{"compound": "rutile GeO2", "space_group": "P42/mnm", "system": "+1% biaxial strain in the (001) plane", "experiment": "unstrained GeO2 (P42/mnm): volume = 9.21 Å³/atom (diffraction)", "method": "r2SCAN", "volume [Å³/atom]": 9.5}
{"compound": "AlNbO4", "space_group": "P-4m2", "method": "AM05", "volume [Å³/atom]": 9.8}
{"compound": "Co2AlSi2", "space_group": "P-3m1", "method": "r²SCAN+rVV10", "volume [Å³/atom]": 12.0}
{"compound": "Na4TlSe", "space_group": "Cmcm", "system": "no spin", "method": "r²SCAN+rVV10", "volume [Å³/atom]": 26.5}
{"compound": "LiCo2O3", "space_group": "P-1", "method": "r²SCAN+U", "volume [Å³/atom]": 9.1}
{"compound": "LaAl3C3", "space_group": "P63/mmc", "method": "r2SCAN", "volume [Å³/atom]": 13.4}
{"compound": "Ce3GeO8", "space_group": "I-42m", "method": "r2SCAN", "volume [Å³/atom]": 13.1}
{"compound": "Si2CSn", "space_group": "Fmm2", "system": "+1% uniaxial strain along [001]", "method": "PBEsol", "volume [Å³/atom]": 18.6}
{"compound": "TaCo2Ag", "space_group": "P4/mmm", "method": "r2SCAN", "volume [Å³/atom]": 13.3}
{"compound": "LiFeGe", "space_group": "Pmmn", "method": "r2SCAN", "volume [Å³/atom]": 14.4}
{"compound": "Sr2NCl", "space_group": "R-3m", "experiment": "volume = 22.81 Å³/atom (diffraction)", "method": "LDA", "volume [Å³/atom]": 21.6}
{"compound": "MnAuF5", "space_group": "Cm", "method": "r²SCAN+U", "volume [Å³/atom]": 17.7}
{"compound": "CH3PCl3", "space_group": "P1", "method": "r2SCAN", "volume [Å³/atom]": 20.1}
{"compound": "Y2Rh9Zn8", "space_group": "R-3m", "method": "r2SCAN", "volume [Å³/atom]": 15.8}
{"compound": "SrCdIn", "space_group": "Pnma", "method": "r2SCAN", "volume [Å³/atom]": 29.2}
{"compound": "NaPdPS4", "space_group": "I4/mcm", "experiment": "volume = 23.33 Å³/atom (diffraction)", "method": "PBE", "volume [Å³/atom]": 25.0}
{"compound": "Li5Fe3N4", "space_group": "I-42m", "method": "r2SCAN", "volume [Å³/atom]": 9.4}
{"compound": "KFe2F6", "space_group": "P-31c", "method": "r²SCAN+U+rVV10", "volume [Å³/atom]": 15.4}
{"compound": "Cs2CeI6", "space_group": "P4/mnc", "method": "PBE", "volume [Å³/atom]": 51.3}
{"compound": "rock-salt HfC", "space_group": "Fm-3m", "method": "PW91", "volume [Å³/atom]": 12.6}
{"compound": "zinc-blende BP", "system": "-1.5% biaxial strain in the (001) plane", "experiment": "unstrained BP (F-43m): volume = 11.77 Å³/atom (diffraction)", "method": "GFN1-xTB (tight binding)", "volume [Å³/atom]": 11.7}
{"compound": "KPdH2", "space_group": "Cmcm", "method": "r2SCAN", "volume [Å³/atom]": 18.5}
{"compound": "rock-salt MgS", "experiment": "volume = 17.61 Å³/atom (diffraction)", "method": "rev-vdW-DF2", "volume [Å³/atom]": 17.6}
{"compound": "HgZrF6", "space_group": "R-3", "method": "r2SCAN", "volume [Å³/atom]": 16.4}
{"compound": "BaGaO(BO3)", "space_group": "P-6", "method": "r2SCAN", "volume [Å³/atom]": 12.9}
{"compound": "Mg2NiH4", "space_group": "P4_12_12", "experiment": "Mg2NiH4 (C2/m): volume = 9.81 Å³/atom (diffraction)", "method": "r2SCAN", "volume [Å³/atom]": 10.4}
{"compound": "Ca2Zr5N8", "space_group": "C2/m", "method": "r2SCAN", "volume [Å³/atom]": 13.4}
{"compound": "D022 NbAl3", "space_group": "I4/mmm", "system": "-1% uniaxial strain along [110]", "method": "PET-MAD-S 1.6 (machine-learned potential)", "volume [Å³/atom]": 15.6}
{"compound": "HgNbO3", "space_group": "C2/m", "method": "r²SCAN+D4", "volume [Å³/atom]": 17.3}
{"compound": "Ba2LaNbO6", "space_group": "I4/m", "experiment": "Ba2LaNbO6 (C2/m): volume = 16.10 Å³/atom (diffraction)", "method": "r2SCAN", "volume [Å³/atom]": 16.2}
{"compound": "Cu2MoRu", "space_group": "P4/mmm", "method": "r2SCAN", "volume [Å³/atom]": 13.1}
{"compound": "CsCuTeSe2", "space_group": "C2/c", "method": "r²SCAN+rVV10", "volume [Å³/atom]": 30.7}